{"compound": "Cs2KPuBr6", "space_group": "Fm-3m", "method": "r2SCAN+rVV10 shifted to the HSE06 gap", "direct absorption onset at α = 10 μm⁻¹ [eV]": 5.93, "direct absorption coefficient at 589 nm [per μm]": 0.00, "ideal PCE at 0.5 μm absorber thickness (direct transitions only) [%]": 0.1}
{"compound": "AgPt₈", "space_group": "No. 139", "method": "r2SCAN+SOC", "remark": "doubtful: it includes the strain energy of another functional's geometry", "E_f [eV per atom]": 0.02}
{"compound": "Zr3Fe2Zn3", "space_group": "P-62m", "method": "r²SCAN", "unscreened intraband plasma energy [eV]": 3.20, "minimum unscreened plasma energy over polarizations [eV]": 1.87, "lowest plasmon energy [eV]": 15.55, "negative of the ratio of the real to the imaginary part of the permittivity at 633 nm": 0.20, "fraction of incident sunlight absorbed by an opaque specimen [%]": 39, "daylight transmittance of a 10 nm film [%]": 22}
{"compound": "AlFe₄Nb", "space_group": "No. 216", "method": "r²SCAN", "on-site magnetic moment m_Nb [Bohr magnetons]": -0.91, "on-site magnetic moment m_Fe [Bohr magnetons]": 2.37, "on-site magnetic moment m_Al [Bohr magnetons]": -0.11}
{"compound": "InNa₅Cl₆", "space_group": "No. 12", "method": "r2SCAN+rVV10", "E_above_hull [meV atom⁻¹]": 42, "E_coh [eV per atom]": 3.26, "volumetric mass density [g/cm3]": 2.61}
{"compound": "ThGe", "space_group": "No. 194", "method": "r²SCAN", "average volume per atom [Å3/atom]": 29.0, "experiment": "ThGe (Fm-3m): volume = 27.72 Å³/atom (diffraction)"}
{"compound": "SnGaFe", "space_group": "No. 47", "method": "GGA-PBEsol", "remark": "not the ground state; doubtful", "volumetric mass density [g/cm3]": 8.109, "mean nearest-neighbour distance [angstrom]": 2.517, "a-axis length [angstrom]": 2.853, "b [angstrom]": 4.062, "c-axis length [angstrom]": 4.316, "mean distance d_avg of the 10 nearest atoms from the Sn site [angstrom]": 2.791}
{"compound": "melt-quenched amorphous Sb-S-Ge-Te (25 at.% S, 14 at.% Ge and 9 at.% Te, balance Sb)", "method": "r2SCAN+rVV10", "remark": "a learned potential made the glass", "gravimetric density [g/cm3]": 5.192, "Young's modulus of elasticity [GPa]": 28.239, "mean number of nearest neighbours": 2.890, "average bond length [angstrom]": 2.679, "formation energy [eV per atom]": -0.016}
{"compound": "Al₆Co₅", "space_group": "No. 71", "method": "PET-OMat-S (machine-learned potential)", "Voigt–Reuss–Hill shear modulus [GPa]": 97.57, "Young's modulus (Voigt–Reuss–Hill average) [GPa]": 242.3, "Poisson's ratio from the Hill-averaged bulk and shear moduli": 0.242, "isotropic aggregate V_P [km s⁻¹]": 7.193, "polycrystalline transverse sound velocity [km s⁻¹]": 4.198, "Debye characteristic temperature from elastic data [K]": 598.1}
{"compound": "BaLi₂SiS₄", "space_group": "No. 121", "method": "r²SCAN", "E_f [eV per atom]": -1.60}
{"compound": "Ti5C4N", "space_group": "Immm", "method": "MACE-MPA-0 (machine-learned potential)", "Voigt–Reuss–Hill shear modulus [GPa]": 205.9, "Young's modulus (Voigt–Reuss–Hill average) [GPa]": 497.4, "Poisson's ratio from the Hill-averaged bulk and shear moduli": 0.208, "isotropic aggregate V_P [km s⁻¹]": 10.59, "polycrystalline transverse sound velocity [km s⁻¹]": 6.431, "Debye characteristic temperature from elastic data [K]": 980.2}
{"compound": "Ag₂Au₃Ni₃", "space_group": "No. 42", "method": "HSE", "remark": "doubtful: the cell isn't fully relaxed", "magnetic moment per atom [μ_B/atom]": 0.25}
{"compound": "Cd2IrO4", "space_group": "P2/m", "system": "on the lattice of Mn2IrO4", "method": "HSE", "largest local spin magnetic moment μ_spin [Bohr magnetons]": 0.478}
{"compound": "Ni₂CaF₆", "space_group": "No. 162", "method": "r2SCAN+U shifted to the HSE06 gap", "long-wavelength refractive index": 1.49, "electronic dielectric constant": 2.23, "n(589 nm)": 1.50, "double refraction at long wavelengths": 0.015, "optical birefringence at 589 nm": 0.015, "reciprocal dispersive power": 80}
{"compound": "AuZr₃C₂", "space_group": "No. 194", "method": "r²SCAN", "remark": "metallic, and in good metals electrons carry most of the heat", "longitudinal speed of sound [km s⁻¹]": 5.49, "sound velocity v_T (shear mode) [km s⁻¹]": 2.88, "average sound velocity [km s⁻¹]": 3.22, "Debye temperature (Θ_D) [K]": 382, "κ_ph,min [W/mK]": 1.0}
{"compound": "Rb₃P₆N₁₁", "space_group": "No. 213", "system": "temperature: 600 K", "method": "r²SCAN", "size of cubic forces relative to harmonic forces in per cent for classical thermal motion": 17, "four-phonon percentage of the total scattering rate of heat-carrying phonons": 9, "coherence contribution to lattice thermal conductivity in percent": 42}
{"compound": "amorphous Ga95Mg5 oxide", "method": "r2SCAN+rVV10", "remark": "a learned potential made the glass", "mean Born effective charge of gallium [e]": 2.93, "mean Born effective charge of magnesium [e]": 2.16, "mean Born effective charge of oxygen [e]": -1.96}
{"compound": "Y2O3", "space_group": "Ia-3", "system": "Mo migration by the interstitial mechanism, bixbyite, charge +2, unpaired electrons: 2", "method": "r²SCAN", "remark": "If the spin changes on the way, to 4 unpaired electrons, the barrier in r2SCAN could be as low as 2.21 eV; If the spin changes on the way, to 4 unpaired electrons, the barrier in HSE06 could be as low as 2.28 eV", "energy barrier for three-dimensional migration [eV]": 2.58}
{"compound": "Ga₂Ir₂CoTi₂Mg", "space_group": "No. 115", "method": "r²SCAN", "Ga 4s orbital occupancy per atom": 1.2, "E_F-referenced center of mass of the occupied Ga 4s partial DOS [eV]": -7.65, "Ga 4p orbital occupancy per atom": 2.8, "E_F-referenced center of mass of the occupied Ga 4p partial DOS [eV]": -3.63}
{"compound": "AuAl2S3I", "space_group": "Cm", "method": "mBJ", "computed energy gap [eV]": 2.12}
{"compound": "HgCdTe2", "space_group": "P3m1", "system": "interstitial Te, in the growth that favours it most", "method": "r2SCAN+rVV10 with HSE06 band edges", "E_form at the VBM (q = +2) [eV]": 1.15, "E_form at the VBM (q = +1) [eV]": 1.21, "E_form at the VBM (q = 0) [eV]": 1.54}
{"compound": "cubic YMg(110) on top of cubic Y₂O₃(110)", "method": "r2SCAN+rVV10 with HSE06 band edges", "remark": "this method failed a lab check: a barrier's change between two metals on one substrate", "Schottky barrier Φ_n [eV]": 0.908, "Schottky barrier Φ_p [eV]": 4.77}
{"compound": "Sc₂RaF₈", "space_group": "No. 12", "method": "r²SCAN", "average Bader volume of Ra [Å³]": 24.5, "average Bader volume of Sc [Å³]": 8.2, "average Bader volume of F [Å³]": 12.4}
{"compound": "InAu₂AgSr", "space_group": "No. 119", "method": "r²SCAN", "electronic density of states at the Fermi level N(E_F) [per eV per atom]": 0.31}
{"compound": "BeHgCu₂O₅", "space_group": "No. 3", "method": "r2SCAN+rVV10", "E_f [eV per atom]": -1.07}
{"compound": "Sr₄OI₆", "space_group": "No. 186", "method": "r2SCAN+rVV10", "hydrostatic bulk modulus [GPa]": 28.9}
{"compound": "Al₄Au₂Ba₃", "space_group": "No. 12", "method": "r²SCAN", "optical absorption per unit volume of a small spherical particle in water between 400 and 700 nm [μm²/μm³]": 23, "optical absorption per unit volume of a small spherical particle in water between 700 and 1350 nm [μm²/μm³]": 7.1}
{"compound": "SiSe₂", "space_group": "No. 164", "method": "r2SCAN+rVV10", "volumetric mass density [g/cm3]": 4.75, "energy above the convex hull of competing phases [meV atom⁻¹]": 109, "E_coh [eV per atom]": 3.80, "experiment": "SiSe2 (phase not stated): density = 3.665 g/cm³, cohesive energy = 3.61 eV per atom (heats of formation)"}
{"compound": "Ga₄Pd₄Ba₃", "space_group": "No. 217", "method": "r²SCAN", "magnitude of C_Q(Pd) [MHz]": 42.2, "position of the highest-frequency peak in the palladium NQR spectrum [MHz]": 12.7, "V_zz(Ga) [×10²¹ V/m²]": -9.00, "EFG asymmetry parameter η at the Ga site": 0.00, "magnitude of C_Q(Ga) [MHz]": 37.2, "position of the highest-frequency peak in the gallium NQR spectrum [MHz]": 18.6}
{"compound": "NpPrK₂O₆", "space_group": "No. 225", "method": "r²SCAN", "average volume per atom [Å3/atom]": 16.8}
{"compound": "Cd0.875Fe0.125Se", "space_group": "P63mc", "system": "random alloy", "method": "r2SCAN+rVV10", "mixing enthalpy [meV atom⁻¹]": 7.9, "solid-solution interaction parameter W [eV per shared site]": 0.145, "volumetric mass density [g/cm3]": 5.54, "V/V_Vegard − 1 [%]": 0.2}
{"compound": "TaRh₂Ge", "space_group": "No. 63", "method": "r²SCAN", "optical absorption per unit volume of a small spherical particle in water between 400 and 700 nm [μm²/μm³]": 8.7, "optical absorption per unit volume of a small spherical particle in water between 700 and 1350 nm [μm²/μm³]": 4.5}